Computed values

Q: What does r2SCAN+rVV10 give for Pb3O4 (P42/mbc)?
A: The ΔEf is -1.20 eV atom⁻¹.
In experiments on it, the formation enthalpy is -718.4 kJ/mol, or -1.064 eV/atom (298.15 K).

Q: What does r2SCAN give for InPt3Mg3 (R-3m)?
A: The ΔEf is -0.73 eV atom⁻¹.

Q: What does PET-OMat-S (machine-learned potential) give for HgZnSn2Sb4 (I-4)?
A: The ΔEf is 0.00 eV atom⁻¹.

Task: estimate the RPA@r2SCAN result for Cd2MgSSe2 (P3m1).
Answer: ΔEf -0.99 eV atom⁻¹

Q: What does r2SCAN give for Ga2MgGeN4 (I-42m)?
A: The ΔEf is -0.67 eV atom⁻¹.

Q: What does PET-OMat-S+D3(BJ) (machine-learned potential) give for La8Te11S (C2)?
A: The ΔEf is -1.54 eV atom⁻¹.

Task: estimate the r2SCAN result for γ-TiAl (P4/mmm).
Answer: ΔEf -0.45 eV atom⁻¹
In the lab, it shows a formation enthalpy of -72.7 kJ/mol.

Q: What does PET-OMat-S (machine-learned potential) give for ZnCuAs (P6_3mc)?
A: The ΔEf is -0.05 eV atom⁻¹.

Q: What does r2SCAN give for Y2O2Se (P-3m1)?
A: The ΔEf is -3.42 eV atom⁻¹.

Q: What does r2SCAN+rVV10 give for MnLa4Se7 (Cm)?
A: The ΔEf is -2.05 eV atom⁻¹.

Q: What does PBEsol give for InAlMgSe4 (Imma)?
A: The ΔEf is -0.82 eV atom⁻¹.

Q: What does r2SCAN+rVV10 give for UPbTl2Se4 (P2/m)?
A: The ΔEf is -0.94 eV atom⁻¹.

Task: estimate the LDA result for BiCd2Ca2K4Sb3 (Fmm2).
Answer: ΔEf -0.67 eV atom⁻¹

Q: What does HSE06 give for Al5InAs4P2 (P3m1) (remark: doubtful: it includes the strain energy of another functional's geometry)?
A: The ΔEf is -0.59 eV atom⁻¹.

Q: What does r2SCAN give for In3Rh2Ba4 (C2/m)?
A: The ΔEf is -0.47 eV atom⁻¹.

Q: What does PBEsol give for PtSiCSn (Pmm2)?
A: The ΔEf is 0.17 eV atom⁻¹.

Q: What does SevenNet-l3i5 (machine-learned potential) give for V2AgPd5 (I4/mmm) (remark: not the ground state)?
A: The ΔEf is -0.11 eV atom⁻¹.

Task: estimate the PET-OMat-S (machine-learned potential) result for Mg4RhNi2Ag (R-3m).
Answer: ΔEf -0.24 eV atom⁻¹

Task: estimate the r2SCAN+U result for W2CrYO8 (P2/c).
Answer: ΔEf -2.54 eV atom⁻¹

Task: estimate the PBEsol result for Sc3YCNS2 (C2/m).
Answer: ΔEf -1.70 eV atom⁻¹

Task: estimate the r2SCAN+D3(BJ) result for Al4GaInTe6 (Cm).
Answer: ΔEf -0.43 eV atom⁻¹

Task: estimate the r2SCAN+U result for PuBrF2 (Cmcm).
Answer: ΔEf -3.46 eV atom⁻¹

Q: What does r2SCAN+U give for Cr2V2OF6 (Fd-3m)?
A: The ΔEf is -2.56 eV atom⁻¹.

Q: What does r2SCAN+rVV10 give for ScMgSbO5 (P2_1/c)?
A: The ΔEf is -2.73 eV atom⁻¹.

Task: estimate the r2SCANh result for GaTa3N6 (Cmc21).
Answer: ΔEf -1.01 eV atom⁻¹

Q: What does r2SCAN give for Ni2ZnP2 (C2/m)?
A: The ΔEf is -0.34 eV atom⁻¹.

Task: estimate the r2SCAN+rVV10 result for HgEuGeSe4 (Ama2).
Answer: ΔEf -0.89 eV atom⁻¹

Q: What does r2SCAN give for Rh4LaAs3 (P4/mmm)?
A: The ΔEf is -0.81 eV atom⁻¹.

Q: What does r2SCAN give for Sr2B5O9(OH) (P21/c)?
A: The ΔEf is -2.75 eV atom⁻¹.

Task: estimate the r2SCAN+U result for MoTaHfO6 (P-31c).
Answer: ΔEf -3.02 eV atom⁻¹

Q: What does r2SCAN give for Yb2Pt(BO3)2 (P-1)?
A: The ΔEf is -2.58 eV atom⁻¹.

Q: What does PBEsol give for Mn3Mo2Si (R-3m)?
A: The ΔEf is -0.29 eV atom⁻¹.